Bulk modulus, by material and method

### C15 SrIr2
| source | value | notes |
|---|---|---|
| DFT (PBEsol) | 166.8 GPa | calculated |
| r2SCAN meta-GGA | 160 GPa | calculated |
| PET-OMAD-S (machine-learned potential) | 156.6 GPa | calculated |
| lab | 148.7 GPa | cubic Laves phase C15 (MgCu2 type) |

### spinel CdCr2Se4 (Fd-3m)
| source | value | notes |
|---|---|---|
| LAK | 67.9 GPa | calculated |
| r2SCAN meta-GGA | 73.1 GPa | calculated |
| optB86b-vdW | 71.3 GPa | calculated |
| PBE0 | 73.5 GPa | calculated |
| HSE06 hybrid DFT | 72.6 GPa | calculated |
| DFT (PBE) | 66.3 GPa | calculated |
| DFT-LDA | 83 GPa | calculated |
| revPBE | 60.7 GPa | calculated |
| lab | 81 GPa | powder, 300 K, synchrotron XRD in helium |

### Eckstrom–Adcock carbide (Fe7C3) (P63mc)
| source | value | notes |
|---|---|---|
| r2SCAN meta-GGA | 245 GPa | calculated |
| lab | 201 GPa | hexagonal, ferromagnetic, 300 K, powder XRD in diamond-anvil cell and multi-anvil press |

### Ni2MnGa (Fm-3m)
| source | value | notes |
|---|---|---|
| DFT (PBEsol) | 182.6 GPa | calculated |
| MACE-MPA-0 (machine-learned potential) | 159.2 GPa | calculated |
| lab | 133 GPa | - |

### FeSiO3 (P21/c)
| source | value | notes |
|---|---|---|
| r2SCAN meta-GGA | 97 GPa | calculated |
| lab | 100 GPa | clinoferrosilite P21/c, isothermal, pressure derivative fixed at 4.3 |

### scheelite HfGeO4
| source | value | notes |
|---|---|---|
| MS2 | 245 GPa | calculated |
| HSE06 hybrid DFT | 238 GPa | calculated |
| DFT-LDA | 250 GPa | calculated |
| r2SCAN meta-GGA | 238 GPa | calculated |
| DFT (PBEsol) | 231 GPa | calculated |
| PBE0 | 239 GPa | calculated |
| AM05 | 232 GPa | calculated |
| optB88-vdW | 224 GPa | calculated |
| lab | 242 GPa | - |

### C15 TaV2 (Fd-3m)
| source | value | notes |
|---|---|---|
| r2SCAN meta-GGA | 208 GPa | calculated |
| DFT (PBE) | 198 GPa | calculated |
| rev-vdW-DF2 | 203 GPa | calculated |
| DFT (PBEsol) | 212.5 GPa | calculated |
| PBEsol, Reuss's bound at 300 K, on the crystal relaxed again in that | 206 GPa | calculated |
| DFT-LDA | 223 GPa | calculated |
| vdW-DF2 | 181 GPa | calculated |
| HSE06 hybrid DFT | 220 GPa | calculated |
| lab | 194 GPa | resonant ultrasound spectroscopy |
| lab | 200 GPa | C15, at low temperatures |